DFT results

Formula, Space group, Theory, Volume [Å³/atom], experiment
cubic Cl6 Tc1 Tl2, Fm-3m, r2SCAN+rVV10, 25.6, -
Sr3Fe2IrO9, C2/m, r2SCAN+U, 12.2, -
Ni2V2O7, C2/m, r2SCAN+U, 11.8, Ni2V2O7 (P21/c): volume = 11.33 Å³/atom (diffraction)
cubic Al1 H6 Li1 Rb2, Fm-3m, LAK, 13.3, -
triclinic VAsO5 (vanadyl arsenate), P1, r²SCAN, 16.1, "VAsO5 (P21/c): volume = 11.92 Å³/atom (298 K, diffraction)"
monoclinic ordered Hf1.5Zr0.5ZnN, Cm, PBEsol, 15.3, -
cubic BaSnF6 (barium hexafluorostannate), Fm-3m, LDA, 22.7, -
Sn5Ta3O12F, P63/m, r²SCAN, 17.3, -
Gd7Cu16WO32, C2, r2SCAN+U, 11.0, -
Ba2Ir4Si5, Cmcm, r²SCAN, 19.0, -
AuIn2, Fm-3m, PBEsol, 23.4, volume = 22.91 Å³/atom (diffraction)
tetragonal C4 Ca1 Cr4, I4/m, r²SCAN, 10.8, -
tetragonal Hf2 In1 Pd1, P4/mmm, r²SCAN, 19.6, -
Tm11S15, C2/m, r²SCAN, 23.2, -
C2H6N10O2, P-1, vdW-DF3-opt2, 8.6, "volume = 8.77 Å³/atom (298 K, diffraction)"
trigonal Cl9 K1 W3, P-31m, r2SCAN+U, 25.9, "volume = 24.47 Å³/atom (293 K, diffraction)"